compound	symmetry	system	theory	calculated band-gap energy [eV]	expt.
rhombohedral ordered K2.5Li0.5Sb(11-20) surface	R-3m	thickness t = 11.9 Å	HISS	0.9	-
orthorhombic InAl2B2Sb4P	Imm2	-	vdW-DF-C09	0.5	-
monoclinic LiCrBr4	P2/m	free-standing 2D crystal, thickness of 3 layers	DFT-r2SCAN	1.3	-
tetragonal MgAg2Ge	P4/mmm	-	DFT-HSE06	0.0	-
triclinic V(C4O4)(OH)·3H2O	P-1	-	DFT-HSE06	3.0	-
CsCdGaF6	Imma	-	DFT-HSE06	6.2	-
monoclinic WIr2Pt4	C2/m	-	DFT-r2SCAN	0.0	-
monoclinic Na3Sr2PdO6	C2/m	-	DFT-HSE06	0.6	-
BaSr2MgAg2	I4mm	-	DFT-PBEsol	0.0	-
triclinic AgCuHg2F8	P-1	-	DFT-r2SCAN	0.8	-
rhombohedral Sr2NF	R-3m	in the unit cell of Ba2NF	DD-r2SCANH	2.8	-
Pd2GaAl2	P-3m1	-	DFT-HSE06	0.0	-
In2Ga4PBi5	P3m1	-	DFT-HSE06	0.2	-
tetragonal ordered ZrIn0.5Al0.5	P4/mmm	-	DFT-r2SCAN	0.0	-
monoclinic ScMoO2	P2_1/m	spin-unpolarized	DFT-r2SCAN	0.0	-
cubic Gd2V2O7	Fd-3m	-	DFT-HSE06	1.9	-
tetragonal BiCuOS	P4/nmm	-	DFT-HSE06	1.4	band gap 1.1 eV (tetragonal ZrCuSiAs type, powder, 300 K, UV-Vis diffuse reflectance)
monoclinic Fe6Zn2Ga	C2/m	-	DFT-r2SCAN	0.0	-
InGa3NP2As	Pmm2	+3% biaxial strain in the (001) plane	DFT-HSE06	0.7	-
tetragonal Sr2IrPtSi2	P-4m2	-	PBEsol+SOC	0.0	-
monoclinic AlCuSSe	C2/m	-	DFT-PBEsol	0.7	-
orthorhombic Ba5In2P6	Pbam	-	r2SCAN+rVV10	0.3	-
cubic Sc4Si3	I-43d	-	DFT-HSE06	0.0	-
monoclinic Hf2TiTe6	C2/m	-	vdW-DF2	0.0	-